Experimental results

ZrMo2 (MgCu2 type, Fd-3m, Z = 8) by measurement -> conventional cell volume 435.7 Å³, or 18.15 Å³ per atom
MnF2 (rutile, P42/mnm, Z = 2, 295 K, neutron diffraction) by measurement -> conventional cell volume 78.62 Å³, or 13.10 Å³ per atom
Na2PtO3 (C2/c, 48 atoms per cell, diffraction) by measurement -> conventional cell volume 539 Å³, or 11.23 Å³ per atom
GdInCu2 (Fm-3m, 16 atoms per cell, diffraction) by measurement -> conventional cell volume 292.9 Å³, or 18.31 Å³ per atom
GeF4 (cubic, I-43m, 10 atoms per cell, 213 K) by measurement -> conventional cell volume 165 Å³, or 16.50 Å³ per atom
PbSe (cF8, Fm-3m, 8 atoms per cell) by measurement -> conventional cell volume 229.2 Å³, or 28.65 Å³ per atom
FeNi2S4 (violarite, Fd-3m, Z = 8) by measurement -> conventional cell volume 860.1 Å³, or 15.36 Å³ per atom
K6U5V2O23 (P21/c, Z = 2, diffraction) by measurement -> conventional cell volume 1199 Å³, or 16.65 Å³ per atom
Zr2AlC (P63/mmc, Z = 2, powder XRD) by measurement -> conventional cell volume 139.3 Å³, or 17.42 Å³ per atom
KPrS2 (R-3m, hexagonal axes, 12 atoms per cell) by measurement -> conventional cell volume 333.2 Å³, or 27.77 Å³ per atom
CoC4O3N11H16 (C2/c, Z = 4, 153 K, diffraction) by measurement -> conventional cell volume 1187 Å³, or 8.48 Å³ per atom
NaClO3 (cubic, P213, 20 atoms per cell) by measurement -> conventional cell volume 285.3 Å³, or 14.26 Å³ per atom
Cs2NaHoCl6 (cubic elpasolite, Fm-3m, 40 atoms per cell, 300 K) by measurement -> conventional cell volume 1234 Å³, or 30.85 Å³ per atom
NaCaBeSi2O6F (P212121, Z = 4, diffraction) by measurement -> conventional cell volume 548 Å³, or 11.42 Å³ per atom
PbClF (matlockite, P4/nmm, Z = 2) by measurement -> conventional cell volume 121.9 Å³, or 20.32 Å³ per atom
SrVO3 (cubic perovskite, Pm-3m, 5 atoms per cell) by measurement -> conventional cell volume 56.62 Å³, or 11.32 Å³ per atom